{"compound": "cubic Ba2PdPoO6", "space_group": "Fm-3m, cubic", "method": "DFT (r2SCAN)", "ΔE_hull [meV/atom]": 0.0, "E_coh per atom [eV/atom]": 4.55, "mass per unit volume [g/cm³]": 7.73, "formation energy with SOC [eV/atom]": -1.740}
{"compound": "monoclinic KCu3S2", "space_group": "C2/m, monoclinic", "method": "DFT (r2SCAN)", "centroid of the K-projected phonon DOS [cm^-1]": 117, "centroid of the Cu-projected phonon DOS [cm^-1]": 112, "centroid of the S-projected phonon DOS [cm^-1]": 234}
{"compound": "cubic Co4GaSe8", "space_group": "F-43m, cubic", "method": "PET-OMat-S (machine-learned potential)", "ΔH_f [eV/atom]": -0.35}
{"compound": "orthorhombic In4GaAs2Sb3", "space_group": "Imm2, orthorhombic", "system": "(1 0 0) facet, 6.7 Å thin film", "method": "DFT (LDA)", "calculated bandgap [eV]": 0.18}
{"compound": "Sr3PtSn3", "space_group": "C2/m", "method": "DFT (r2SCAN)", "worst-axis ρ_0λ [×10⁻¹⁶ Ω m²]": 71.8}
{"compound": "CaAg2Si2", "space_group": "I4/mmm", "system": "+2.4% biaxial strain in the (100) plane", "method": "DFT (PBEsol)", "density of states within about 0.2 eV of the Fermi energy [states/eV per atom]": 0.291, "strain energy [meV/atom]": 11.51, "average of the two in-plane principal stresses (tension taken as positive) [GPa]": 3.916}
{"compound": "orthorhombic NaTaO3", "space_group": "Pnma, orthorhombic", "method": "DFT (r2SCAN)", "elastic constant C44 [GPa]": 92.4, "elastic constant C55 [GPa]": 128, "elastic constant C66 [GPa]": 93.5}
{"compound": "CoScTe", "space_group": "F-43m", "method": "DFT (r2SCAN)", "net magnetization [μB per atom]": 0.00}
{"compound": "rhombohedral Mn", "space_group": "R-3m, rhombohedral", "system": "under biaxial strain of -1% in the (0001) plane", "method": "DFT (PBEsol)", "mean atomic volume [A^3/atom]": 10.2, "lab value": "unstrained Mn (I-43m): volume = 12.21 Å³/atom (298 K, diffraction)"}
{"compound": "TiMnRhSi", "space_group": "F-43m", "method": "DFT (r2SCAN)", "vibrational contribution to the free energy at 50 K [meV/atom]": 48, "vibrational contribution to the free energy at 100 K [meV/atom]": 47, "vibrational contribution to the free energy at 200 K [meV/atom]": 37, "vibrational contribution to the free energy at 298 K [meV/atom]": 18, "vibrational contribution to the free energy at 600 K [meV/atom]": -79, "vibrational contribution to the free energy at 1000 K [meV/atom]": -267}
{"compound": "Ca3AgAl3Si2", "space_group": "P-62m", "method": "DFT (r2SCAN)", "abs(C_Q) for Al [MHz]": 4.32, "frequency of the uppermost Al NQR line [MHz]": 1.29, "EFG V_zz (Si) [×10²¹ V/m²]": -4.55, "η of the EFG at Si": 0.00}
{"compound": "hcp Hf", "space_group": "P63/mmc", "method": "DFT (r2SCAN)", "T_c assuming an effective Coulomb repulsion μ* of 0.10 [K]": 0.47, "T_c assuming an effective Coulomb repulsion μ* of 0.16 [K]": 0.00}